First-principles data

When MgSc2SnO6 (space group R3) is calculated with r²SCAN, the bulk modulus B0 is 172 GPa.
When tetragonal Fe2CoAlC (space group #123) is calculated with GGA-PBEsol, the average DOS within approximately ±0.2 eV of the Fermi level is 0.919 states/eV per atom, the spin polarization P close to the Fermi level is -37.27 %, the largest single-site spin moment (m_max) is 0.880 μB, the MAE per atom (> 0 for easy axis) is -0.027 meV atom⁻¹, the K_MCA (> 0 for an easy axis) is -0.433 MJ/m³ and the orbital part of the moment on the most strongly magnetic element is 0.011 μB.
We ran r²SCAN on tetragonal ordered Sr0.5Ca0.5Si2 (space group #119) and found that its width of the photon-energy range with hyperbolic dispersion is 0.00 eV and its interband ε2 averaged over 800–2500 nm is 34.
As measured, CuZn (Pm-3m) has a formation enthalpy of -23.9 kJ/mol. When β-brass (CuZn) (space group #221) is calculated with r²SCAN+rVV10, the formation energy per atom is -0.11 eV per atom.
When Heusler TiCo2Al (space group #225) is calculated with PBEsol+DMFT, the max. long-lived d moment (PM state) is 0.358 μB and the maximum instantaneous local moment of a d shell is 1.582 μB.
We ran r²SCAN+rVV10 on a film of Sc2Te3(001) on Ca3PN(110) and found that its interfacial work of separation is 1.15 J/m2, its shortest interfacial contact distance is 1.96 Å and its interface dipole Δ is 2.76 eV.
We ran r²SCAN+rVV10 on orthorhombic Ba2SrSnS4 (space group #74) and found that its electron DOS mass mde is 0.50 m_0, its electron effective density of states (Nc) at room temperature is 8.9e+18 cm^-3, its energy separation between the two lowest conduction bands is 0.15 eV, its mh is 0.86 m_0, its DOS effective mass m*_DOS (holes) is 2.1 m_0 and its effective valence band density of states (300 K) is 7.7e+19 cm^-3.
When tetragonal LiTa3Ir4Sb4 (space group #121) is calculated with r²SCAN, the m* of holes parallel to the (001) plane is 0.88 m_0 and the hole effective mass along the c axis is 1.3 m_0.
In experiments on Co (fcc, Fm-3m), the work function is 5 eV. When the (211) surface of Co (space group Fm-3m) is calculated with r²SCAN, the work function Φ is 4.61 eV.
When monoclinic C13H11N (space group #7) is calculated with r²SCAN+rVV10 shifted to the HSE06 gap, the calculated absorption onset energy minus bandgap is 0.11 eV, the optical absorption edge at 10 μm⁻¹ (direct transitions only) is 3.24 eV, the direct optical absorption coefficient α at λ = 589 nm is 0.00 per μm and the ideal solar conversion efficiency of a 0.5 micron thick PV cell without phonon-assisted absorption is 3.0 %.
When orthorhombic CsH2F3 (space group #19) is calculated with r²SCAN, the E_hull is 0.0 meV atom⁻¹, the cohesive energy Ec is 3.54 eV per atom and the ρ is 3.35 g/cm3.
When rhombohedral InGa4Al2Sb7 (space group #160) is calculated with DFT-LDA (remark: doubtful: it includes the strain energy of another functional's geometry), the formation energy per atom is -0.14 eV per atom.
When NbCuAl (space group P63/mmc) is calculated with GGA-PBEsol, the bulk modulus B0 is 162 GPa.
We ran HSE06+D3(BJ) on trigonal Hf3PtSe8 (space group #164) (-1.6% biaxial strain in the (0001) plane) and found that its atomic volume is 22.3 Å³ per atom.
We ran r²SCAN shifted to the HSE06 gap on tetragonal Ti3Au4Sn4 (space group #121) and found that its long-wavelength refractive index is 4.71, its electronic dielectric constant is 22.2, its RI at 589 nm is 3.67, its zero-frequency electronic birefringence Δn(0) is 0.037, its 589 nm birefringence is 0.605 and its optical absorption edge at 1 μm⁻¹ (direct transitions only) is 1.14 eV.
We ran r²SCAN on monoclinic CaNb2O3(PO4)2 (space group #15) (at 600 K) and found that its median mean free path (MFP) of heat-conducting phonons is 3.1 nm, its median speed of heat-carrying phonons is 3.1 km s⁻¹ and its median lifetime of heat-carrying phonons is 1.2 ps.
We ran r²SCAN on monoclinic Ni8Pt2Zn (space group #12) and found that its on-site magnetic moment m_Pt is 0.30 μB and its on-site magnetic moment m_Zn is -0.04 μB.
We ran r²SCAN on La2Rh2Sb (space group Immm) and found that its reflectivity (450 nm) is 45 %, its reflectivity (550 nm) is 49 %, its reflectivity (633 nm) is 46 % and its reflectivity (650 nm) is 46 %.
We ran r²SCAN+rVV10 on cubic Ba4In6Bi7 (space group #229) and found that its mean Ba Bader volume is 29.4 Å^3, its mean In Bader volume is 31.9 Å^3 and its mean Bi Bader volume is 36.9 Å^3.
When tetragonal Y2Ni3RhSi4 (space group #115) is calculated with r²SCAN, the DOS(EF) is 0.45 per eV per atom.
We ran r²SCAN with spin–orbit coupling on tetragonal Cu2HgO4 (space group #88) (remark: The undoped crystal's own electrons and holes change the coefficient by 10 μV/K or more up to 10²⁰ per cm³ at 600 K and up to 10²¹ at 900 K, and the second set's often at heavier doping and lower temperature too. Those values, of which some even have their sign reversed, hang on the gap, and on giving electrons and holes the same relaxation time. r2SCAN usually makes a gap too narrow. HSE06 gives these bands a gap of 1.58 eV) and found that its intrinsic σ/τ along the a axis at room temperature is 0.00076 ×10¹⁸ per Ω m s, its intrinsic σ/τ along the a axis at 600 K is 0.16 ×10¹⁸ per Ω m s, its intrinsic σ/τ along the a axis at 900 K is 1.2 ×10¹⁸ per Ω m s, its σcc/τ at zero doping and T = 300 K is 0.00051 ×10¹⁸ per Ω m s, its σcc/τ at zero doping and T = 600 K is 0.098 ×10¹⁸ per Ω m s and its σcc/τ at zero doping and T = 900 K is 0.71 ×10¹⁸ per Ω m s.
We ran GGA-PBEsol on Y2SeS (space group R3m) and found that its atomic volume is 21.9 Å³ per atom.
When monoclinic SrSnO (space group #12) is calculated with PET-MAD, harmonic, on a structure that the potential relaxed and DFT didn't, the MLIP-predicted lowest ω_opt(Γ) (< 0 if imaginary) is 11 cm-1, the maximum phonon frequency at Γ from a machine-learned interatomic potential (no NAC) is 423 cm-1, the lowest phonon frequency at cell-doubling wavevectors from a machine-learning potential (negative if imaginary) is 6 cm-1, the frequency of the most unstable phonon mode with a machine-learned interatomic potential (negative, or 0 if all modes are stable) is 0 cm-1, the maximum phonon frequency (machine-learning potential) is 471 cm-1 and the MLIP-predicted mean phonon wavenumber is 186 cm-1.
We ran r²SCAN on orthorhombic scandium sesquisulfide (Sc2S3) (space group #62) and found that its atomic volume is 18.6 Å³ per atom.